Experiment gives CoSi (P213) a bulk modulus of 207 GPa.
Q: What does DFT (r2SCAN) give for cobalt silicide (CoSi) [#12]?
A: The B0 is 232 GPa.

Task: estimate the DFT (r2SCAN) result for strontium palladium antimonide (Sr2Pd3Sb2) [#12].
Answer: mean imaginary dielectric constant ε₂ due to interband transitions at wavelengths of 800 to 2500 nm 17

Q: What does r2SCAN with HSE06 band edges give for a S-site vacancy in copper magnesium indium sulfide (CuMg2InS4) [#121] (in the growth that favours it most)?
A: The formation energy in the +2 charge state with the Fermi level at the valence band maximum is 0.67 eV, the formation energy in the +1 charge state with the Fermi level at the valence band maximum is 2.28 eV, the formation energy in the 0 charge state with the Fermi level at the valence band maximum is 2.00 eV, the formation energy in the -1 charge state with the Fermi level at the valence band maximum is 5.05 eV and the formation energy in the -2 charge state with the Fermi level at the valence band maximum is 6.66 eV.

Q: What does r2SCAN+rVV10 give for InBa2AsSe5 [#36]?
A: The Vzz(In) is 5.33 ×10²¹ V/m², the asymmetry parameter of the electric field gradient at In is 0.50, the magnitude of the In quadrupole coupling constant is 99.5 MHz, the highest nuclear quadrupole resonance frequency of indium is 16.2 MHz, the Vzz(As) is -12.4 ×10²¹ V/m² and the asymmetry parameter of the electric field gradient at As is 0.26.

Task: estimate the r2SCAN+rVV10 result for C7H5Br2NS [#14].
Answer: E above hull 305 meV atom⁻¹, cohesive energy 4.73 eV per atom and volumetric mass density 2.26 g/cm^3

Task: estimate the r2SCAN+U+rVV10 shifted to the HSE06 gap result for chromium protactinium chloride (CrPaCl6) [#12].
Answer: direct optical absorption onset E_onset at 1 μm⁻¹ 4.32 eV, computed absorption threshold measured from the band-gap energy 1.54 eV, direct optical absorption onset E_onset at 10 μm⁻¹ 4.38 eV, direct contribution to the absorption coefficient at 589 nm 0.00 per μm and maximum theoretical PV efficiency for a 0.5-micrometer-thick absorber (direct absorption only) 1.6 %

Task: estimate the DFT (r2SCAN) result for BaMg2CoGa intermetallic [#123].
Answer: 450 nm reflectance 50 %, 550 nm reflectance 45 %, 633 nm reflectance 47 % and 650 nm reflectance 47 %

Task: estimate the hybrid DFT (HSE06) result for PuRuB4 [Cmmm] (+2% uniaxial strain along [010]) (remark: not the ground state).
Answer: DOS within ~0.4 eV of EF 0.123 states/eV per atom, spin polarization near the Fermi level 23.09 % and maximum site-projected spin moment 4.431 Bohr magnetons

Task: estimate the r2SCAN+U+rVV10 shifted to the HSE06 gap result for MnCrCl6 [C2].
Answer: long-wavelength limit of the optical refractive index n∞ 2.11, high-frequency relative permittivity 4.46, refractive index at 589 nm 2.47, zero-frequency electronic birefringence Δn(0) 0.193, birefringence at 589 nm 0.440 and direct optical absorption onset E_onset at 1 μm⁻¹ 1.64 eV

Q: What does DFT (PBEsol) give for magnesium zinc indium oxide (MgZnIn4O8) [#216]?
A: The Voigt–Reuss–Hill shear modulus is 59.51 GPa, the polycrystalline Young's modulus (Hill) is 157.1 GPa, the elastic constant C11 is 206.1 GPa, the elastic constant C12 is 114.6 GPa and the elastic constant C44 is 70.93 GPa.

Task: estimate the r2SCAN+rVV10 result for AgC6F5 [#63].
Answer: centroid of the Ag-projected phonon DOS 108 cm^-1, centroid of the C-projected phonon DOS 896 cm^-1 and centroid of the F-projected phonon DOS 361 cm^-1

Task: estimate the MS2 result for gold indium antimonide (AuInSb) [#156] (remark: doubtful: it includes the strain energy of another functional's geometry).
Answer: formation energy per atom -0.08 eV per atom

Q: What does r2SCAN+rVV10 give for Zr3ON [#148]?
A: The magnetic moment per atom is 0.00 μB per atom.

Task: estimate the DD-r2SCANH result for cadmium tantalum niobium oxide (Cd2TaNbO7) [#8].
Answer: absorption edge at α = 10 μm⁻¹ 6.245 eV, reflectance (589 nm) 8.951 %, refractive index at 589 nm 1.854, optical extinction coefficient at a wavelength of 589 nm 0.000, refractive index at 193 nm 2.508 and optical extinction coefficient at a wavelength of 193 nm 0.286

Q: What does DFT (r2SCAN) give for SrCaNH [Imma]?
A: The volumetric mass density is 3.297 g/cm^3, the mean distance to the closest neighbouring atom is 2.524 Å, the cell parameter a is 7.345 Å, the cell length b is 7.482 Å, the c-axis lattice parameter is 10.46 Å and the mean Sr–neighbor distance (6 nearest neighbors) is 2.621 Å.

Measurements on CoSb3 (Im-3) find a = 9.039 Å (skutterudite, 298 K).
Q: What does RPBE give for skutterudite CoSb3?
A: The cell parameter a is 9.187 Å.

Q: What does r2SCAN+U give for zinc cobalt aluminum oxide (ZnCoAl4O8) [#216]?
A: The modulus of elasticity in shear is 105 GPa, the elastic modulus (E) is 270 GPa, the Poisson's ratio is 0.29, the volumetric mass density is 4.51 g/cm^3, the K is 212 GPa and the elastic anisotropy (universal index) is 0.79.

Q: What does DFT (r2SCAN) give for TiIrBe2 intermetallic [#225]?
A: The volumetric mass density is 9.47 g/cm^3, the cohesive energy is 5.45 eV per atom and the total density of states (TDOS) at EF is 0.304 per eV per atom.

Task: estimate the DFT (r2SCAN) result for Sr2Pt3Al9 intermetallic [#63].
Answer: 450 nm reflectance 54 %, 550 nm reflectance 54 %, 633 nm reflectance 52 % and 650 nm reflectance 52 %

Q: What does r2SCAN+SOC give for hole-type charge carriers in Hg2Cr2O8·H2O [#15] (remark: The holes are so heavy that they may hop rather than move in bands, which the calculation assumes)?
A: The Seebeck coefficient α for a doping density of 1e+18/cm³ at 900 K is 807 μV/K, the Seebeck coefficient α for a doping density of 1e+19/cm³ at 900 K is 609 μV/K, the Seebeck coefficient α for a doping density of 1e+20/cm³ at 900 K is 410 μV/K and the Seebeck coefficient α for a doping density of 1e+21/cm³ at 900 K is 211 μV/K.

Task: estimate the r2SCAN+U result for bismuth manganese vanadium oxide (BiMnVO5) [#2].
Answer: E above hull 34 meV atom⁻¹, volumetric mass density 5.97 g/cm^3 and formation energy with SOC -1.987 eV per atom

Q: What does DFT (PBEsol) give for magnesium mercury sulfide (Mg3HgS4) [#215] (at 2 GPa)?
A: The lowest optical phonon frequency at Γ (imaginary shown as negative) is 49.09 cm^-1, the average κL at 300 K is 4.167 W/(m K) and the Tr(κL)/3 at 300 K with zero isotopic mass variance is 4.226 W/(m K).

Task: estimate the OFR2 result for NiPtCuAl5 intermetallic [#99].
Answer: DOS within ~0.2 eV of EF 0.345 states/eV per atom

Task: estimate the DFT (r2SCAN) result for erbium manganese germanide (ErMn2Ge2) [#139].
Answer: formation energy per atom -0.56 eV per atom

Q: What does EAM (force field) give for Fe5Pt6Ni [Cmmm]?
A: The B0 is 212 GPa.

Q: What does PBE0 give for the complex formed by Hf-site Sc and Hf-site Ti in baddeleyite-type HfO2 (remark: the host may rearrange around Sc_Hf(+1))?
A: The binding energy of the complex ((Sc_Hf–Ti_Hf)^{••} formed from Sc_Hf^{•} + Ti_Hf^{•}, positive = bound) is 0.02 eV.

Task: estimate the hybrid DFT (HSE06) result for nickel indium plutonium oxide (NiIn2PuO8) [#12].
Answer: computed band gap Eg 1.76 eV

Q: What does r2SCAN with HSE06 band edges give for Ba vacancy in BaTi2O5 [Pnma]?
A: The transition level (4+/3+) above Ev is 0.20 eV, the transition level (4+/3+) below Ec is 4.34 eV, the triple donor level (3+/2+) above Ev is 1.02 eV, the triple donor level (3+/2+) below Ec is 3.52 eV, the double donor level (2+/1+) above Ev is 1.46 eV and the double donor level (2+/1+) below Ec is 3.07 eV.

Task: estimate the DFT (PBEsol) result for NiGaLa2B2N2 [#115] (remark: without LO-TO splitting).
Answer: top zone-centre optical mode 1010 cm^-1

Q: What does DFT (PBEsol) give for MgCdSnS3 [P3m1] (remark: doubtful)?
A: The total (electronic + ionic) dielectric constant is 46.8.

Q: What does a fit to the RPA's screening (on r2SCAN's bands) give for lithium scandium oxide (LiScO2) [#141]?
A: The range-separation parameter is 1.43 Å⁻¹.

Q: What does DFT (r2SCAN) give for La2Pd3PtSb4 [P-4m2]?
A: The ratio of absorption cross-section to particle volume for a small sphere suspended in water at wavelengths of 400 to 700 nm is 18 μm²/μm³ and the ratio of absorption cross-section to particle volume for a small sphere suspended in water at wavelengths of 700 to 1350 nm is 7.6 μm²/μm³.